First-principles data

beta-MoB (space group No. 63) by r2SCAN → volume 10.3 A^3/atom [experiment: MoB (I41/amd): volume 10.23 Å³/atom (diffraction)]
ferroelectric LiNbO3 (space group R3c) by DD-RSH-CAM with spin-orbit coupling → calculated Eg^dir − Eg (DD-RSH-CAM) 0.10 eV
MoSeTe (space group No. 6) by HSE06+D3(BJ) → volume 21.2 A^3/atom
manganese palladium telluride MnPdTe₂ (space group No. 160) by r²SCAN+rVV10 → electronic DOS at the Fermi energy 0.41 per eV per atom